Simulation summary

Crystal & Space group & Method & Result & experimental value \\
\hline
Pd3Pt4Sb & I4/mmm, No. 139 & r2SCAN & convex hull distance ΔE_hull 54 meV per atom; cohesive energy 4.86 eV/atom; DOS at the Fermi level 1.07 per eV per atom; bare Sommerfeld coefficient 20.16 mJ/(mol K²); density 16.14 g/cm3; SOC-corrected formation energy -0.142 eV/atom & - \\
Cu2Se3S & Pm, No. 6 & r2SCAN & convex hull distance ΔE_hull 34 meV per atom; cohesive energy 3.19 eV/atom; DOS at the Fermi level 0.46 per eV per atom; bare Sommerfeld coefficient 6.48 mJ/(mol K²); density 5.84 g/cm3 & - \\
NiBi3 & Im-3 & r²SCAN+rVV10 & convex hull distance ΔE_hull 15 meV per atom; cohesive energy 3.12 eV/atom; DOS at the Fermi level 0.61 per eV per atom; bare Sommerfeld coefficient 5.80 mJ/(mol K²); density 10.52 g/cm3; SOC-corrected formation energy 0.058 eV/atom & NiBi3 (Pnma): density 10.9 g/cm³ (single crystal, X-ray density, X-ray diffraction); NiBi3 (Pnma): Sommerfeld coefficient 11.08 mJ/(mol K²) (from the low-temperature heat capacity, on a polycrystal), formation enthalpy -8.001 kJ/mol (298.15 K, solution calorimetry in liquid Bi) \\
BaCoRhP2 & I-4m2 & r2SCAN & convex hull distance ΔE_hull 18 meV per atom; cohesive energy 4.76 eV/atom; DOS at the Fermi level 0.51 per eV per atom; bare Sommerfeld coefficient 5.95 mJ/(mol K²); density 6.26 g/cm3 & - \\
L12 Pd3Pt & Pm-3m & r2SCAN & convex hull distance ΔE_hull 4 meV per atom; cohesive energy 4.52 eV/atom; DOS at the Fermi level 1.35 per eV per atom; bare Sommerfeld coefficient 12.72 mJ/(mol K²); density 14.22 g/cm3; SOC-corrected formation energy -0.028 eV/atom & - \\
BaSr3Cu & Pm-3m, No. 221 & r2SCAN & convex hull distance ΔE_hull 56 meV per atom; cohesive energy 2.24 eV/atom; DOS at the Fermi level 0.81 per eV per atom; bare Sommerfeld coefficient 9.55 mJ/(mol K²); density 3.21 g/cm3 & - \\
Sr2Au3In4Sn & P-4m2, No. 115 & r2SCAN & convex hull distance ΔE_hull 36 meV per atom; cohesive energy 3.24 eV/atom; DOS at the Fermi level 0.39 per eV per atom; bare Sommerfeld coefficient 9.3 mJ/(mol K²); density 8.68 g/cm3; SOC-corrected formation energy -0.579 eV/atom & - \\
Ca2Pt3 & Cmce, No. 64 & r2SCAN & convex hull distance ΔE_hull 8 meV per atom; cohesive energy 5.24 eV/atom; DOS at the Fermi level 0.26 per eV per atom; bare Sommerfeld coefficient 3.10 mJ/(mol K²); density 10.5 g/cm3; SOC-corrected formation energy -0.963 eV/atom & - \\